α′-InAg3; GGA-PBEsol; average volume per atom: 18 Å³/atom [experimental value: volume 17.79 Å³/atom (diffraction)]
rutile GeO2 in P42/mnm, at 12 GPa; GGA-PBE; calculated minimum direct energy gap: 1.752 eV [experimental value: GeO2 (rutile, P42/mnm) at ambient pressure: band gap 4.68 eV]
ReMnBa2O6 in R-3m; r²SCAN; largest local moment: 4.05 Bohr magnetons; magnetic polarization J: 0.17 T; magnitude of the spin polarisation P at the Fermi energy: 100 %; energy of the lowest non-ferromagnetic order relative to the ferromagnetic state: 27 meV per magnetic atom [experimental value: ReMnBa2O6 (Fm-3m): saturation moment per atom 0.391 μB]
NbBaKO4 in Pnma; r²SCAN; net magnetic moment μ: 0.0 μB/atom
Li2PO2N in Cmc21, wavelength: 532; at 532 nm, r²SCAN carried to HSE06's gap by Miller's rule; largest effective nonlinear optical coefficient d_eff under phase matching at 532 nm: 0.41 pm/V; d_eff²/n³ for phase-matched SHG at 532 nm: 0.04 pm²/V²; powder SHG coefficient at 532 nm: 0.48 pm/V; NLO coefficient d at 532 nm for parallel fundamental and second-harmonic polarizations in the optimum orientation: 0.70 pm/V
InNb2Sb3 in P-4m2; r²SCAN; average volume per atom: 22 Å³/atom
PtThC6 in P-3m1; r²SCAN; mass density: 8.09 g cm⁻³; decomposition energy (negative if stable): 91 meV per atom; E_coh: 7.40 eV/atom; DOS at EF: 0.21 per eV per atom
rutile RuO2; PET-OMAD-S (machine-learned potential); elastic constant C44: 103.3 GPa; ν_VRH: 0.344